Simulation summary

According to PBEsol, intermetallic NbCo2Zn in Fm-3m, cubic (+1.2% (001) biaxial strain) has a lowest Γ-point phonon frequency excluding acoustic modes (imaginary reported as negative) of 197.0 cm-1. According to r2SCAN, the (10-11) surface of indium titanium nitride InTi4N3 in P6_3/mmc, hexagonal (In termination above Ti, Ti, N, TiN, In, N, Ti, Ti, Ti (out of TiN), Ti, N, N, N and TiN and, on the other side, Ti termination above N (out of TiN), In, Ti, Ti, Ti, N, N, TiN, Ti, In, N and Ti) has a mean specific surface energy of 1.88 J/m^2 and an average of the principal surface stresses (mean of both faces, tension positive) of 3.4 N/m. According to r2SCAN, the magnesium hafnium carbide MgHf2C in P6_3/mmc, hexagonal has a dNN(Hf–C) of 2.26 angstrom and a NN Mg–Mg separation of 3.28 angstrom. At the r2SCAN level, the lanthanum iron antimonide LaFe4Sb12 in Im-3, cubic shows a bulk modulus B0 of 73 GPa. When LaFe4Sb12 (Im-3) is measured, the bulk modulus is 88.9 GPa (polycrystal, experimental value quoted from Recknagel et al.).